Q: What does r²SCAN give for AgLaO$_4$Ti (P4/nmm)?
A: The energy above hull is 83 meV/atom, the cohesive energy is 6.07 eV/atom and the density is 6.37 g/cm³.

Task: estimate the r²SCAN+U result for Ca2CrZrO6 (P21/c).
Answer: electrons per atom (filled shells, Cr 3d) 3.9, band centre from the valence band top (filled shells, Cr 3d) -3.13 eV, electrons per atom (filled shells, Zr 4d) 1.9, band centre from the valence band top (filled shells, Zr 4d) -3.58 eV, electrons per atom (filled shells, O 2p) 5.1 and band centre from the valence band top (filled shells, O 2p) -2.62 eV

Task: estimate the HSE result for NbS$_2$ (P4$_2$/mnm).
Answer: density of states within about 0.2 eV of the Fermi level 0.415 states/eV per atom

Q: What does HSE give for CaO$_6$RuSn (P$\bar{3}$1c)?
A: The calculated gap of one spin is 1.56 eV.

Task: estimate the GGA-PBEsol result for Sc4Pt3Zn (P4/mmm) (+0.8% biaxial strain in the (001) plane).
Answer: density of states within about 0.2 eV of the Fermi level 0.571 states/eV per atom and mean in-plane stress, positive in tension 1.350 GPa

Q: What does r²SCAN+rVV10 give for AgPdSbTe$_3$ (Pnma)?
A: The plasma frequency is 1.51 eV, the rms Fermi velocity is 3.78 ×10⁵ m/s, the resistivity times mean free path is 90.4 ×10⁻¹⁶ Ω m², the lowest plasma frequency is 1.12 eV, the highest plasma frequency is 1.86 eV and the resistivity times mean free path along best axis is 61.9 ×10⁻¹⁶ Ω m².

Task: estimate the r²SCAN result for substitutional mercury on the aluminum site (Hg$_{\mathrm{Al}}$) in Al$_2$CS (P$\bar{4}$m2) (1 out of 16).
Answer: calculated widest gap near the Fermi level 0.338 eV and calculated gap between filled and empty levels 0.312 eV

Task: estimate the r²SCAN+rVV10 result for IrSe$_4$Sn (C2/m).
Answer: permittivity at 633 nm (ε1) 11 and permittivity at 633 nm (ε2) 3.3

Task: estimate the GGA-PBEsol result for O$_{10}$Sr$_4$Zr$_3$ (I4/mmm) (+3% [100] uniaxial strain).
Answer: volume 15 Å³/atom

Q: What does r²SCAN, with independent particles give for ZnSc4N3 (P63/mmc)?
A: The film's extinction coefficient k at 365 nm is 1.23 and the film's refractive index n at 365 nm is 2.35.

Task: estimate the r²SCAN+rVV10 result for Fm-3m YP(100) on F-43m BeTe(100) (remark: this method failed a lab check: work of separation).
Answer: work of separation 1.22 J/m²

Task: estimate the r²SCAN+rVV10 result for amorphous Ta52Ga26Zn22 oxide (remark: a learned potential made the glass).
Answer: electronic dielectric constant 4.05 and static dielectric constant 17.0

Q: What does r²SCAN give for C$_2$KO$_6$Pb (C2/c)?
A: The absorption of a small sphere in water (400 to 700 nm) is 10 μm²/μm³ and the absorption of a small sphere in water (700 to 1350 nm) is 21 μm²/μm³.

Task: estimate the r²SCAN result for Ac3Tc2O10 (C2/m).
Answer: distance to the next valence band of its spin 0.59 eV

Q: What does r²SCAN give for MgAl2GeN4 (I-42m) (remark: signs depend on the cell's orientation)?
A: The piezoelectric strain coefficient (d14) is -2.9 pC/N and the piezoelectric strain coefficient (d36) is -4.3 pC/N.

Q: What does r²SCAN with HSE06 band edges give for substitutional arsenic on the zirconium site (As$_{\mathrm{Zr}}$) in polar orthorhombic O$_2$Zr?
A: The transition level above valence band (+1/-1) is 2.48 eV and the transition level below conduction band (+1/-1) is 3.02 eV.

Q: What does r²SCAN give for BP (R$\bar{3}$m) (temp. 300 K)?
A: The lattice thermal conductivity (a) is 380 W/(m K), the lattice thermal conductivity (b) is 380 W/(m K) and the lattice thermal conductivity (c) is 320 W/(m K).
Measurements on BP (F-43m) find a thermal conductivity of 350 W/(m K) (300 K). Measurements on BP (zincblende, F-43m) find a thermal conductivity of 460 W/(m K).

Q: What does r²SCAN give for HfNbOZr$_2$ (P4/mmm)?
A: The field gradient Vzz (Hf) is 3.95 ×10²¹ V/m², the field gradient's asymmetry (Hf) is 0.00, the quadrupole coupling size (Hf) is 322 MHz, the highest NQR line (Hf) is 69.0 MHz, the field gradient Vzz (Zr) is 3.01 ×10²¹ V/m² and the field gradient's asymmetry (Zr) is 0.08.

Q: What does r²SCAN give for Sn$_3$Sr$_2$Zn (Cm)?
A: The absorption of a small sphere in water (400 to 700 nm) is 12 μm²/μm³ and the absorption of a small sphere in water (700 to 1350 nm) is 5.4 μm²/μm³.

Task: estimate the r²SCAN+rVV10 result for CdHRb$_2$Sb (P2$_1$/m).
Answer: electron mass (along b) 0.11 m_e, electron mass (at 2° from the normal to the bc plane) 0.82 m_e and electron mass (at 2° from c) 1.4 m_e

Task: estimate the r²SCAN result for Ag$_2$InY$_3$ (P4/mmm).
Answer: shear modulus 30.5 GPa, Young's modulus 79.8 GPa, Poisson ratio 0.31, density 6.68 g/cm³, hydrostatic bulk modulus 69.1 GPa and universal anisotropy index 0.51

Q: What does r²SCAN give for CoNdSb$_3$ (Pbcm)?
A: The nearest neighbours (Co–Sb) is 2.56 Å, the nearest neighbours (Sb–Sb) is 3.01 Å and the nearest neighbours (Nd–Sb) is 3.22 Å.

Q: What does r²SCAN+rVV10 give for tetragonal Bi$_2$O$_2$Te(101) on an α-NaFeO2-type KBiS$_2$(11$\bar{2}$0) substrate, lattice match 2?
A: The work of separation is 0.587 J/m², the shortest distance across is 2.52 Å and the interface dipole is -0.0288 eV.

Q: What does r²SCAN give for NbP$_2$Ru$_3$ (Pmc2$_1$)?
A: The field gradient Vzz (Nb) is -6.91 ×10²¹ V/m², the field gradient's asymmetry (Nb) is 0.24, the quadrupole coupling size (Nb) is 53.5 MHz and the highest NQR line (Nb) is 8.87 MHz.

Task: estimate the LAK result for HfNiSi$_4$Ti$_2$ (Pm).
Answer: calculated band gap 0.0 eV

Task: estimate the HSE result for Ca$_2$OTe (P4/nmm).
Answer: calculated least direct gap 2.77 eV, calculated band gap with spin-orbit coupling 2.55 eV and calculated least direct gap with spin-orbit coupling 2.55 eV

Q: What does r²SCAN give for La6Ir3Sn (P21/m)?
A: The shear modulus is 18 GPa and the Young's modulus is 49 GPa.

Task: estimate the HSE result for K$_2$O$_3$Zr (Cmmm).
Answer: calculated band gap 3.8 eV

Task: estimate the GGA-PBEsol result for AuNiPd$_6$ (P4/mmm) ((100)-layered antiferromagnetic order) (remark: doubtful).
Answer: magnetic moment 0.0 μB/atom

Task: estimate the r²SCAN+U result for the (101) surface of CaCrP2O7 (P-1) (ending in 2 O over Cr, from the bulk band edges).
Answer: surface electron affinity 2.8 eV

Task: estimate the r²SCAN result for AlCTa$_3$ (Cmcm).
Answer: elastic constant (C11) 339 GPa, elastic constant (C12) 202 GPa, elastic constant (C13) 174 GPa, elastic constant (C22) 299 GPa, elastic constant (C23) 114 GPa and elastic constant (C33) 384 GPa

Q: What does r²SCAN give for ScPdPt (P63/mmc)?
A: The mean Bader basin volume (Sc) is 9.7 Å³, the mean Bader basin volume (Pd) is 18.4 Å³ and the mean Bader basin volume (Pt) is 21.0 Å³.